We ran PET-OMAD-S (machine-learned potential) on Pd2Au2Al (space group I4/mmm) and found that its GH is 39.48 GPa, its polycrystalline Young's modulus (Hill) is 109.7 GPa, its stiffness matrix element C11 is 199.5 GPa, its stiffness matrix element C12 is 142.7 GPa, its stiffness matrix element C13 is 154.9 GPa and its stiffness matrix element C33 is 190.4 GPa.

When Ag2Cr2RhS6 (space group C2/m) is calculated with r²SCAN, the EFG tensor eigenvalue Vzz for Rh is -0.94 ×10²¹ V/m² and the ηQ(Rh) is 0.19.

When Pd2ZrGa (space group P6_3/mmc) is calculated with r²SCAN, the formation enthalpy is -0.78 eV atom⁻¹.

We ran r²SCAN on NbNi3 (space group Pmmn) (-1% axial strain in the [010] direction) and found that its unit-cell edge length a is 4.224 Å, its b-axis length is 5.014 Å, its c is 4.527 Å, its ρ_calc is 9.317 g/cm³, its mean nearest-neighbor separation is 2.495 Å and its shortest center-to-vertex distance in the Ni coordination polyhedron is 2.489 Å. Measurements on NbNi3 (Pmmn) find a = 4.25, b = 5.11, c = 4.54 Å (diffraction, on the paper's own axes).

We ran r²SCAN on Ta3Ru3AgAl (space group Pmm2) (at the lattice parameters of Mo3Ru3AgAl) and found that its mean nearest-neighbor separation is 2.474 Å and its average first-shell bond length around the Ta site is 2.772 Å.

When Co_Mg in Mg3WN4 (space group Pmn2_1) (4b site (0.25, 0.33, 0.5)) is calculated with DD-RSH-CAM, the transition level ε(+1/0) measured from the VBM is 1.23 eV, the transition level ε(+1/0) measured down from the CBM is 4.34 eV, the transition level ε(0/-1) measured from the VBM is 5.28 eV and the transition level ε(0/-1) measured down from the CBM is 0.29 eV.

We ran r²SCAN+rVV10 on MoO3 on Bi2Te2Se (remark: unreliable, as it has next to no gap) and found that its binding energy per unit area is 11.96 meV/Å^2.

We ran r²SCAN+U on Ca2MnF6 (space group P42/mnm) and found that its formation enthalpy is -3.76 eV atom⁻¹.

When MnCoPtZn (space group F-43m) is calculated with r²SCAN, the imaginary dielectric function ε2 (interband only) at 0.5 eV is 43, the imaginary dielectric function ε2 (interband only) at 0.75 eV is 23, the imaginary dielectric function ε2 (interband only) at 1 eV is 35, the imaginary dielectric function ε2 (interband only) at 1.25 eV is 29, the imaginary dielectric function ε2 (interband only) at 1.5 eV is 28 and the imaginary dielectric function ε2 (interband only) at 2 eV is 23.

We ran r²SCAN+rVV10 on HAlO2 (space group Cmc21) and found that its ρ_calc is 3.145 g/cm³, its mean nearest-neighbor separation is 1.434 Å, its unit-cell edge length a is 2.860 Å, its b-axis length is 11.98 Å, its c is 3.695 Å and its average distance d_avg from Al to the 6 nearest atoms is 1.903 Å. Measurements on it find a = 2.876, b = 12.24, c = 3.709 Å (diffraction, on the paper's own axes). Measurements on HAlO2 (phase not stated) find a density of 3.01 g/cm³.

We ran r²SCAN on WRhPd (space group Imm2) and found that its ω_log (r2SCAN) is 16.0 meV, its clean-limit London penetration depth (r2SCAN) is 37 nm, its intrinsic coherence length ξ0 from r²SCAN is 932 nm, its relative spread of the superconducting gap Δk across the Fermi surface in r2SCAN is 119 % and its r2SCAN-calculated λ × mean-squared phonon energy is 140 meV².

When Pd5Au6Sn (space group Immm) is calculated with r²SCAN, the Fermi-level DOS projected onto Pd 4d orbitals (per eV per Pd atom) is 0.31, the Fermi-level DOS projected onto Au 5d orbitals (per eV per Au atom) is 0.14, the Fermi-level DOS projected onto Sn 5s orbitals (per eV per Sn atom) is 0.13 and the Fermi-level DOS projected onto Sn 5p orbitals (per eV per Sn atom) is 0.43.